Simulation summary

We ran r2SCAN meta-GGA on Ba2Au3Ga4Si (P-4m2, #115) and found that its states at Fermi level with spin-orbit coupling is 0.51 per eV per atom.
We ran r2SCAN meta-GGA on Ti3AlO (Cmcm, #63) and found that its quadrupole coupling size (O) is 0.735 MHz and its highest NQR line (O) is 0.220 MHz.
When ScCu3P2 (P-3m1) is calculated with DFT (PBEsol), the bulk modulus is 134 GPa.
We ran HSE06 hybrid DFT on parakeldyshite (Na2ZrSi2O7) (P-1, #2) and found that its computed least direct gap is 6.51 eV and its computed band gap with spin-orbit coupling is 6.51 eV.
When Mn3Si (Fm-3m) is measured, the band gap is 0 eV (a metal, no gap). When Mn3Si (Pm-3n, #223) (FM) is calculated with r2SCAN meta-GGA, the computed band gap is 0.00 eV.
When Cu7InAl6O14 (R-3, #148) is calculated with r2SCAN meta-GGA, the formation energy is -2.12 eV per atom.
We ran r2SCAN meta-GGA on CaSc3Pd8 (R3m, #160) and found that its volume is 17.6 Å³ per atom.
When KBr2Cl (Cm, #8) is calculated with r2SCAN+rVV10, the volume is 31.7 Å³ per atom.